Computed values

- NaAg7O4 in R-3m: GGA-PBE computed smallest direct gap 0.644 eV
- Na₂RbBP₂ in I4/mmm: r²SCAN+rVV10 enthalpy of formation -0.49 eV atom⁻¹
- Os in P63/mmc: GGA-PBEsol electronic density of states near the Fermi level (within about 0.2 eV) 0.578 states/eV per atom, avg. Fermi velocity v_F 7.905 10⁵ m/s, Hill shear modulus 281.1 GPa, isotropic Young's modulus in the Voigt–Reuss–Hill (VRH) scheme 696.5 GPa, stiffness matrix element C11 801.9 GPa, stiffness matrix element C12 252.0 GPa; vs experiment: shear modulus = 275.2 GPa (single crystal, Hill average of measured single-crystal constants), Young's modulus = 675.2 GPa (single crystal, Hill average of measured single-crystal constants), C11 = 749.5 GPa (single crystal, 300 K), C12 = 229.9 GPa (single crystal, 300 K)
- CoMgO₂ in P2₁/m: PBEsol+DMFT at 600 K share of the density of states projected onto magnetic ions at the poorer edge of that gap 86 %